First-principles data

* Ba2AuAl4Ge3 (P-4m2): r2SCAN ε2^inter(0.5 eV) 67, ε2^inter(0.75 eV) 31, ε2^inter(1 eV) 28, ε2^inter(1.25 eV) 29, ε2^inter(1.5 eV) 29, ε2^inter(2 eV) 19
* hexagonal Ag5Sr (#191), -3% biaxial strain in the (11-20) plane: CHGNet 0.3.0 (machine-learned potential) mean atomic volume 22.0 Å^3/atom [observed: unstrained Ag5Sr (P6/mmm): volume 21.29 Å³/atom (diffraction)]
* amorphous Y0.9Ti0.1O1.55 on GaN: r²SCAN with hybrid band edges (remark: a learned potential made the glass; this method failed a lab check: barrier for electrons) electron barrier height 1.594 eV
* La3Ni3Ge2 (Cmcm): r2SCAN mean atomic volume 22.2 Å^3/atom
* Zn2AsPO7 (Cm): r2SCAN max. electronic part of the linear EO coefficient r 0.53 pm/V
* monoclinic RbO3 (#14): HSE06 calculated direct band gap 3.32 eV, calculated band gap including spin-orbit coupling 3.27 eV
* orthorhombic Ru2GdB2 (#70): r2SCAN Ru quadrupolar coupling constant CQ (absolute value) 125 MHz, max. NQR freq. (Ru) 35.0 MHz, EFG Vzz (B) -1.19 ×10²¹ V/m², asymmetry parameter of the electric field gradient at B 0.62, B quadrupolar coupling constant CQ (absolute value) 1.17 MHz, max. NQR freq. (B) 0.620 MHz
* monoclinic Ni3La4C5 (#12): r2SCAN Drude plasma energy ħΩ_p 2.04 eV, rms electron group velocity at EF 2.36 ×10⁵ m/s, ρλ 29.8 ×10⁻¹⁶ Ω m², minimum unscreened plasma frequency 1.35 eV, maximum plasma energy ħω_p 2.53 eV, resistivity scaling figure of merit ρλ for the best axis 20.2 ×10⁻¹⁶ Ω m²